DFT results

| formula | space group | system | experimental value | theory | remark | result |
|---|---|---|---|---|---|---|
| TaPd2P2 | P-3m1 | - | - | AM05 | - | ΔH_f -0.5 eV per atom |
| trigonal CaBa2Se3 | P-3m1 | - | - | r²SCAN+rVV10 | - | energy above hull (E_hull) 37 meV atom⁻¹; cohesive energy of the solid 4.80 eV per atom; ρ 4.71 g/cm^3 |
| SiBi4Te7 | P-3m1 | +1.5% biaxial strain in the (0001) plane, other dimensions held | - | LC-ωPBE | - | calculated E_g 4.6 eV |
| tetragonal Sn4AgSc2 | I4/mmm | - | - | r2SCAN meta-GGA | metallic, and in good metals electrons carry most of the heat | Pugh's ductility index (B/G) 2.35; compressional wave velocity 4.03 km s⁻¹; transverse speed of sound 2.10 km s⁻¹; Debye sound velocity v_D 2.35 km s⁻¹; characteristic Debye temperature Θ 243 K; minimum lattice thermal conductivity κ_min 0.55 W/mK |
| monoclinic ditin trisulfide | C2/m | - | Sn2S3 (Pnma): volume 23.28 Å³/atom (diffraction) | DFT-LDA | - | volume per atom 22 A^3/atom |
| orthorhombic Ag5BaSe4 | Immm | - | - | r²SCAN+rVV10 | - | main component V_zz of the EFG tensor at Ba -3.47 ×10²¹ V/m²; η of the EFG at Ba 0.59; abs(C_Q) for Ba 19.8 MHz; max. NQR freq. (Ba) 10.5 MHz |
| orthorhombic Ca3O6As | Cmc21 | - | - | r2SCAN meta-GGA | - | net spin moment 0.0 μB/atom |
| cubic GaIn7P8 | F-43m | - | - | r²SCAN+rVV10 | - | Pugh's ductility index (B/G) 2.02; compressional wave velocity 5.05 km s⁻¹; transverse speed of sound 2.76 km s⁻¹; Debye sound velocity v_D 3.08 km s⁻¹; characteristic Debye temperature Θ 314 K; minimum lattice thermal conductivity κ_min 0.69 W/mK |
| monoclinic HfCu2Ba2S5 | C2/m | - | - | r²SCAN+SOC | The undoped crystal's own electrons and holes change the coefficient by 10 μV/K or more up to 10¹⁹ per cm³ at 600 K and up to 10²⁰ at 900 K, and the second set's often at heavier doping and lower temperature too. Those values, of which some even have their sign reversed, hang on the gap, and on giving electrons and holes the same relaxation time. r2SCAN usually makes a gap too narrow. HSE06 gives these bands a gap of 1.07 eV | intrinsic conductivity per unit relaxation time (σ/τ) along the best-conducting principal axis at T = 300 K 0.0011 ×10¹⁸ per Ω m s; intrinsic conductivity per unit relaxation time (σ/τ) along the best-conducting principal axis at T = 600 K 0.17 ×10¹⁸ per Ω m s; intrinsic conductivity per unit relaxation time (σ/τ) along the best-conducting principal axis at T = 900 K 1.2 ×10¹⁸ per Ω m s; undoped σ/τ along the second-best conducting axis at 300 K 0.00042 ×10¹⁸ per Ω m s; undoped σ/τ along the second-best conducting axis at 600 K 0.060 ×10¹⁸ per Ω m s; undoped σ/τ along the second-best conducting axis at 900 K 0.39 ×10¹⁸ per Ω m s |
| 6H-carborundum | P63mc | - | - | the study of doping limits (r²SCAN, against HSE06's band edges) | - | n-type pinning energy below the CBM -1.55 eV; p-type Fermi-level pinning energy above the valence-band maximum -0.66 eV; lower of the n-type and p-type doping limits -1.55 eV |
| BaBeF4 | Pnma | holes | - | r²SCAN+SOC | The holes are so heavy that they may hop rather than move in bands, which the calculation assumes | S at carrier concentration 1e+18 cm⁻³ and T = 900 K 935 μV K⁻¹; S at carrier concentration 1e+19 cm⁻³ and T = 900 K 737 μV K⁻¹; S at carrier concentration 1e+20 cm⁻³ and T = 900 K 538 μV K⁻¹; S at carrier concentration 1e+21 cm⁻³ and T = 900 K 340 μV K⁻¹ |
| tetragonal TaTiO4 | I41/a | - | - | r²SCAN+U | - | net spin moment 0.0 μB/atom |
| rhombohedral AlZnSbTe | R3m | Te vacancy (V_Te) | - | r²SCAN+rVV10 with HSE06 band edges | further charges may be stable | zero-phonon transition energy for hole capture by the q = -2 defect 1.04 eV; lattice relaxation energy for hole capture by the -2 charge state 0.21 eV; average phonon energy ⟨ħω⟩ for hole trapping at a defect of charge -2 19 meV; lower bound on the Huang–Rhys factor S for hole capture in charge state -2 10.9; ΔE_b (classical, nonradiative hole capture, q = -2) 0.83 eV; vertical emission energy for radiative hole capture by the -2 state 0.83 eV |
| monoclinic Ga2Au3Y | C2/m | - | - | r2SCAN meta-GGA | - | volume per atom 19 A^3/atom |
| hexagonal Ru2Ba5O10 | P63/mmc | - | - | PBEsol+DMFT at 600 K | - | magnetic-ion contribution to the states at the poorer edge of the DMFT gap (0 if there is no gap or a wide band sets it) 30 % |
| orthorhombic Ag3SbTe4 | Pmn21 | - | - | r²SCAN+rVV10 | without LO-TO splitting | top zone-centre optical mode 185 cm^-1 |